Calculated properties

compound  symmetry  case  functional  γ [mJ/(mol K²)]  observed
VAl  P21/m  -  PBEsol+DMFT  5.086  -
CuAuNi₂  C2/m, #12  -  PBEsol+DMFT  37.172  -
Rh₂FeS₄  P-1, #2  +2% uniaxial strain along [001], other dimensions held  PBEsol+DMFT  22.246  -
Ni4Sn5Ge3  P-43m  +0.8% uniaxial strain along [001]  PBEsol+DMFT  9.01  -
AlNi₄  I4/m, #87  -  PBEsol+DMFT  17.455  -
NiPt₅GeSi₂ (010)  Amm2, #38  5.8 Å film  PBEsol+DMFT  12.150  -
Mn₂WV₂  R-3m, #166  -  PBEsol+DMFT  16.535  -
HgTi  -  thin (101)-oriented layer, about 14 Å thick, with Pd for the outermost Hg  PBEsol+DMFT  13.630  -
Nb2VN3  Amm2  -  PBEsol+DMFT  2.214  -
MoTi₂  I4/mmm, #139  -  PBEsol+DMFT  14.622  -
AuFe₄Ti  F-43m, #216  -  PBEsol+DMFT  184.92  -
Sn₂InFe₃  P6/mmm, #191  at 16 GPa  PBEsol+DMFT  157.62  -
Ba2PdCuP2  Amm2  -  PBEsol+DMFT  3.024  -
Li3RhO4  I4/mmm  -  PBEsol+DMFT  22.176  -
ZnCo₂Ge  P4/mmm, #123  -  PBEsol+DMFT  7.884  -
CrTa₃  Fm-3m, #225  -  PBEsol+DMFT  13.036  -
Ga₄Mn  Im-3m, #229  +2% biaxial strain in the (001) plane  PBEsol+DMFT  20.090  Ga4Mn (Im-3m): Sommerfeld coefficient = 9.15 mJ/(mol K²) (at low temperatures, by relaxation calorimetry, on several crystals glued together)
WMnFeZn  F-43m  on the lattice of WMnFeAl  PBEsol+DMFT  25.256  -
InNi₂Te (100)  Pbcm, #57  7.9 Å film  PBEsol+DMFT  9.692  -
1T-VSe2  P-3m1  +1.6% biaxial strain in the (0001) plane  PBEsol+DMFT  14.637  -
In₂NiCo₂  R3m, #160  -  PBEsol+DMFT  102.75  -
NiNb₄  Fmmm, #69  -  PBEsol+DMFT  13.705  -
CoAg₄  Ibam, #72  +1.5% uniaxial strain along [100]  PBEsol+DMFT  101.00  -
Fe₄LaCaGe₄  P4/mmm, #123  -  PBEsol+DMFT  120.8  -
NiZrAs  Cmcm, #63  +1.6% biaxial strain in the (001) plane  PBEsol+DMFT  6.618  -
CrRu2Rh6  C2/m  +2.4% biaxial strain in the (001) plane  PBEsol+DMFT  31.410  -
ZnNiY₂  P4/mmm, #123  on the lattice of Y2AuZn  PBEsol+DMFT  6.716  -
AgTiSi₂  P4/nmm, #129  -  PBEsol+DMFT  4.324  -
Ruddlesden–Popper V₂Sr₃O₇  -  -  PBEsol+DMFT  18.43  -
MoC (molybdenum monocarbide)  Cmcm, #63  at 8 GPa  PBEsol+DMFT  2.480  MoC (phase not stated) at ambient pressure: Sommerfeld coefficient = 4.4 mJ/(mol K²) (nearly stoichiometric, composition closest to 1:1)
Si₃Ni₂  I4/mmm, #139  -  PBEsol+DMFT  5.020  -
SbRh₃  Pm-3m, #221  -  PBEsol+DMFT  4.512  -